tetragonal Mo$_{2}$NiRu (P4/mmm, no. 123); r2SCAN meta-GGA; computed energy gap: 0.0 eV
K3Mg2MnF9 (P-3m1); r2SCAN+U shifted to the HSE06 gap; long-wavelength limit of the optical refractive index n$_{∞}$: 1.43; clamped-ion dielectric permittivity ε(∞): 2.05; real refractive index (589 nm): 1.44; birefringence in the long-wavelength limit: 0.000; birefringence at 589 nm: 0.000; V-number: 110
tetragonal La$_{2}$ScPd$_{3}$Ge$_{4}$ (P$\bar{4}$m2, no. 115); r2SCAN meta-GGA; shear elastic modulus: 39.2 GPa; E: 104 GPa; Poisson's ratio: 0.33; density: 7.58 g/cm³; bulk modulus: 104 GPa; universal anisotropy: 0.25
MnTa3Se6 (P6322), elements: metals; r2SCAN+rVV10; lowest E$_{f}$ (antisite pair): 2.25 eV
orthorhombic Cs$_{2}$PbFeBr$_{6}$ (Immm, no. 71); r2SCAN+U+rVV10; Fe spin moment magnitude (with SOC): 3.61 Bohr magnetons
Na2O (P42/mnm); BEEF-vdW; average volume per atom: 17 A^3/atom [experiment: Na2O (Fm-3m): volume = 14.25 Å³/atom (diffraction)]
tetragonal NaLiCd$_{2}$Al$_{2}$F$_{12}$ (I4$_{1}$/acd, no. 142); a hybrid's calculation of manganese's light (HSE06 ΔSCF on r2SCAN+U's structure, scaled to measurement); emission energy E$_{em}$ of Mn²⁺: 2.41 eV
monoclinic barium iridate(0 0 1) (C2/c, no. 15), half a layer of Ir termination above O; r2SCAN meta-GGA; site-projected magnetic moment of the outermost Ir atoms: 0.01 Bohr magnetons
tetragonal Hf$_{2}$PdAl$_{2}$ (P4/mbm, no. 127); r2SCAN meta-GGA; ρλ along the worst axis: 40.7 ×10⁻¹⁶ Ω m²
monoclinic MgPd$_{2}$ZnGa (P2$_{1}$/m, no. 11); r2SCAN meta-GGA; CIE L*: 80; CIE a*: 3; b* (CIELAB color): 8; CIELAB chroma C*: 9
orthorhombic LiAg$_{3}$O$_{2}$ (Ibam, no. 72); r2SCAN meta-GGA; energy separation between the two highest valence bands: 0.16 eV
tetragonal CdSc$_{2}$Zr (P4/mmm, no. 123), +0.75% isotropic strain within the (001) plane; HSE06 hybrid DFT; DOS within ~0.2 eV of E$_{F}$: 0.544 states/eV per atom; mean Fermi velocity ⟨v$_{F}$⟩: 3.739 10⁵ m/s
triclinic Co(SO$_{4}$)F (P$\bar{1}$, no. 2); r2SCAN+U; C44: 40.3 GPa; C55: 29.9 GPa; C66: 19.9 GPa; C14: 2.6 GPa; C15: -14.0 GPa; C16: 2.2 GPa
Mg4IrAg (C2/m); r2SCAN meta-GGA; real part of the dielectric constant at a wavelength of 633 nm: -5.3; ε″(633 nm): 14
CrSi2-type tantalum digermanide; r2SCAN meta-GGA (remark: metallic, and in good metals electrons carry most of the heat); electronic thermal conductivity κ$_{e}$ at 300 K estimated using the Wiedemann-Franz law: 17 W/mK; Pugh's ratio B/G: 1.40; v$_{l}$: 5.32 km s⁻¹; transverse speed of sound: 3.22 km s⁻¹; average sound velocity: 3.56 km s⁻¹; Debye temperature θ$_{D}$: 420 K; minimum lattice thermal conductivity: 1.0 W/mK
monoclinic C$_{14}$H$_{14}$ClNO$_{4}$ (Cc, no. 9); r2SCAN+rVV10; absolute value of eQV_zz/h at the chlorine nucleus: 67.8 MHz; highest ν$_{NQR}$(Cl): 34.0 MHz